| Compound | Space group | Case | Theory | Calculated band gap [eV] | measured |
|---|---|---|---|---|---|
| As4 Li6 W1 | P6₃mc, no. 186 | - | r2SCAN meta-GGA | 1.31 | - |
| Sc3Co2Ga | P4/mmm | - | HSE03 | 0.00 | - |
| C18H10BF2N3 | P-1 | - | HSE06 hybrid DFT | 2.02 | - |
| TaSiSe2 | P63/mmc | - | HSE06 hybrid DFT | 0.00 | - |
| Co3 Ga1 | Pm3̄m, no. 221 | +1% (001) biaxial strain | OFR2 | 0.00 | - |
| Al2 Hg1 Te4 | Pc, no. 7 | - | DD-r2SCANH with spin-orbit coupling | 1.93 | - |
| S1 Se2 Te1 Zn4 | I4̄2m, no. 121 | - | HSE06 hybrid DFT | 2.34 | - |
| Mg1 Nb2 O8 V2 | C2, no. 5 | - | r2SCAN+U | 1.37 | - |
| Eu1 Sb2 Zn2 | P3̄m1, no. 164 | - | HSE06 hybrid DFT | 0.00 | band gap = 0.45 eV (295 K) |
| Al4 C5 Zr2 | R3̄m, no. 166 | +1.5% (101̄0) biaxial strain | r2SCAN meta-GGA | 0.00 | - |
| S5 Se1 Sn1 Zr2 | P3m1, no. 156 | 2 GPa | HSE06+D3(BJ) | 0.96 | - |
| Al1 Ga2 N2 P1 | Imm2, no. 44 | +1.5% (100) biaxial strain, out-of-plane dimension fixed | HSE06 hybrid DFT | 0.85 | - |
| In3Ga2Te3Se2 | I4/mmm | - | HSE06 hybrid DFT | 0.00 | - |
| RbTlB2Cl8 | P-3 | - | HSE06 hybrid DFT | 6.24 | - |
| Rb4K4Pt | I4/m | - | r2SCAN meta-GGA | 0.00 | - |
| Be1 Eu1 Gd2 O5 | P2₁/c, no. 14 | - | HSE06 hybrid DFT | 2.68 | - |
| Cs3P2 | C2/c | - | HSE06 hybrid DFT | 0.27 | - |
| Ag1 F3 Li2 | P3̄m1, no. 164 | 4.5 GPa | HSE06 hybrid DFT | 3.98 | - |
| Ag1 Nb2 Se4 | P3m1, no. 156 | - | r2SCAN+rVV10 | 0.00 | - |
| Cd₀.₆₂₅Zn₀.₃₇₅GeAs₂ | I4̄2d, no. 122 | statistically disordered mixed crystal | HSE06 hybrid DFT | 0.71 | - |
| Ag2Al2Se3S | C2 | - | HSE06 hybrid DFT | 2.49 | - |
| F1 Hf1 N1 | R3̄m, no. 166 | - | HSE06 hybrid DFT | 3.64 | - |
| Br2F5 | P-1 | - | HSE06 hybrid DFT | 2.47 | - |
| zirconium tetrachloride | P2/c, no. 13 | - | HSE06 hybrid DFT | 4.78 | - |